DFT results

At the rSCAN level, triclinic AlGaSTeSe (P1, No. 1) ((100) biaxial strain, ε = -1%) shows a reciprocal of the direction-averaged inverse hole effective mass of 0.622 m_0, a strain energy of 1.594 meV/atom and an average in-plane normal stress (+ tensile, − compressive) of -0.820 GPa.
According to r²SCAN, cubic InFe$_4$Ti (F-43m, No. 216) has a bulk modulus B of 124 GPa.
According to GGA-PBEsol, TaPtAs (Pnma) has a magnetic moment of 0.00 μB/atom.
At the r2SCAN+U and HSE06 level, monoclinic SnNiLa$_2$O$_6$ (P2$_1$/c, No. 14) shows an ε$_s$ of 20.3.
At the r2SCAN+rVV10 level, Cmcm NaAlF4(010) on F-43m GaP(100) shows an ideal work of separation (W$_{sep}$) of 0.348 J/m2, a shortest interatomic distance across the interface of 2.23 Å and an interfacial dipole shift of -1.02 eV.
At the r2SCAN+rVV10 level, orthorhombic Rb$_3$SbS$_4$ (Pnma, No. 62) shows an elastic stiffness constant C$_{44}$ of 9.1 GPa, an elastic stiffness constant C$_{55}$ of 7.9 GPa and an elastic stiffness constant C$_{66}$ of 12.7 GPa.
According to r2SCAN+rVV10, NdPd4H4 (I4/m, #87) has a ρ of 9.56 g/cm3 and an electronic density of states at the Fermi level N(E$_F$) of 0.199 per eV per atom.
According to PBEsol ΔSCF, scaled to measurement, orthorhombic YNaSiO$_4$ (Pnma, No. 62) has a predicted lowest Ce³⁺ 4f → 5d excitation energy of 3.50 eV.
At the r²SCAN level, tetragonal ordered Mg$_{0.5}$Cd$_{0.5}$S (I-42d, No. 122) (300 K) shows a κ$_{lat}$ (a axis) of 8.3 W/m-K, a lattice thermal conductivity along the b axis of 8.3 W/m-K and a c-axis phonon thermal conductivity k$_{ph}$ of 8.6 W/m-K.
At the r²SCAN level, C15 PbAu$_2$ shows an elastic stiffness constant C$_{11}$ of 124 GPa, an elastic stiffness constant C$_{12}$ of 81.6 GPa and an elastic stiffness constant C$_{44}$ of 22.9 GPa.
According to HSE06 + spin-orbit coupling, holes in the valence band of tetragonal InTlSe$_2$ has a largest ratio of power factor to scattering time at 300 K of 3.6 ×10¹⁰ W/(m K² s), a largest ratio of power factor to scattering time at 600 K of 9.1 ×10¹⁰ W/(m K² s) and a largest ratio of power factor to scattering time at 900 K of 15 ×10¹⁰ W/(m K² s).
At the HSE level, a zirconium substitutional on scandium (ZrSc) in spinel Sc$_2$MgSe$_4$ (Fd-3m, No. 227) shows a trap level E$_t$ − E$_v$ (1+/0) of 1.79 eV and a trap depth E$_c$ − E$_t$ (1+/0) of 0.24 eV.
At the r²SCAN level, hexagonal Al$_3$ZnSc$_2$ (P6$_3$/mmc, No. 194) shows a volume scaling exponent of the magnetic moment of 3.94 and a bulk modulus of 92.2 GPa.
At the r2SCAN+rVV10 shifted to the HSE06 gap level, monoclinic Bi$_2$Ca$_4$O (P2$_1$/m, No. 11) shows a theoretical onset–gap separation (E$_{onset}$ − E$_{gap}$) of 0.25 eV, a direct absorption edge (α = 10 μm⁻¹) of 1.90 eV, an optical absorption coefficient for vertical transitions at a wavelength of 589 nm of 18 per μm and an ideal solar conversion efficiency of a 0.5 micron thick PV cell without phonon-assisted absorption of 15.2 %.
At the r²SCAN level, orthorhombic TaCa$_3$N$_3$ (Cmcm, No. 63) shows a centroid of the Ca-projected phonon DOS of 206 cm⁻¹, a centroid of the Ta-projected phonon DOS of 159 cm⁻¹ and a centroid of the N-projected phonon DOS of 430 cm⁻¹.
According to r²SCAN, Ti2Ru3Sb2 (R3m) has a largest linear electro-optic coefficient of 1.11 pm/V, a maximum electro-optic figure of merit n³r of 130 pm/V and a maximum electro-optic figure of merit n³r/ε (ε along the field) of 2.84 pm/V.
According to vdW-DF3-opt1, cubic Zn$_2$AuZr (F-43m, No. 216) has a cell volume per atom of 16.7 A^3/atom.
According to r2SCAN+U, Co4AmO8 (C2/m) has a minimum Co–O interatomic distance of 1.89 Å and a minimum Am–O interatomic distance of 2.26 Å.
At the r²SCAN level, trigonal Y$_3$SbS$_2$ (P-3m1, No. 164) shows an occupied S 3p band center relative to the Fermi level of -5.47 eV.
At the HSE level, the (110) surface of stannite Cu2HgSiTe4 (I-42m) (ending in HgSiTe2 over Te, from the bulk band edges) shows an E$_{vac}$ − E$_{VBM}$ of 5.18 eV.
According to vdW-DF-cx, orthorhombic BiO$_4$I (Pca2$_1$, No. 29) has an E$_f$ of -0.85 eV/atom.
According to r2SCAN+rVV10, the interface between Zn (0001) and LaScO$_3$ (010) (orthorhombic perovskite structure) has an interfacial distance of 2.07 Å.
According to r²SCAN, tetragonal Zn$_3$MgBa$_2$Ge$_4$ (P-4m2, No. 115) has a bulk modulus B of 58 GPa.
According to GGA-PBEsol, orthorhombic Mn$_2$N (Pnnm, No. 58) has a cell volume per atom of 9.3 A^3/atom.
At the r²SCAN level, Ti2CrPtN (P4/mmm) shows an elastic stiffness constant C$_{11}$ of 405 GPa, an elastic stiffness constant C$_{12}$ of 120 GPa, an elastic stiffness constant C$_{13}$ of 103 GPa, an elastic stiffness constant C$_{33}$ of 389 GPa, an elastic stiffness constant C$_{44}$ of 106 GPa and an elastic stiffness constant C$_{66}$ of 86.5 GPa.
At the r2SCAN+U level, CrWF6 (R-3) (at 300 K) shows a κ$_{lat}$ (a axis) of 8.2 W/m-K, a lattice thermal conductivity along the b axis of 8.2 W/m-K and a c-axis phonon thermal conductivity k$_{ph}$ of 11 W/m-K.
At the r²SCAN level, monoclinic InZnAg$_3$ (P2$_1$/m, No. 11) shows an E$_f$ of -0.03 eV/atom.
According to PET-MAD-S 1.6 (machine-learned potential), tetragonal TiSrO$_3$ (remark: without LO-TO splitting) has a maximum zone-center phonon frequency (no LO-TO splitting) of 816 cm⁻¹. When TiSrO3 (cubic perovskite, Pm-3m) is measured, the highest zone-centre phonon is 546 cm⁻¹ (earlier experimental reports).
According to HSE, monoclinic Zn$_2$P$_2$S$_6$ (C2/m, No. 12) has a theoretical smallest direct gap of 3.69 eV.
At the r2SCAN+rVV10 shifted to the HSE06 gap level, orthorhombic PrTeI (Pmmn, No. 59) (remark: 4f levels left out) shows a theoretical onset–gap separation (E$_{onset}$ − E$_{gap}$) of 0.13 eV, a direct absorption edge (α = 10 μm⁻¹) of 2.87 eV, an optical absorption coefficient for vertical transitions at a wavelength of 589 nm of 4.8 per μm and an ideal solar conversion efficiency of a 0.5 micron thick PV cell without phonon-assisted absorption of 25.9 %.
At the r2SCAN+rVV10 level, Fm-3m Ir(100) on Pm-3m BaSnO3(100), fit 2 shows a shortest interatomic distance across the interface of 2.08 Å and an interfacial dipole shift of 0.968 eV.
According to r2SCAN+rVV10, trigonal TiS$_2$ (0001) with a cubic ZrMo$_2$ (111) overlayer (remark: this method failed a lab check: work of separation) has an ideal work of separation (W$_{sep}$) of 2.88 J/m2.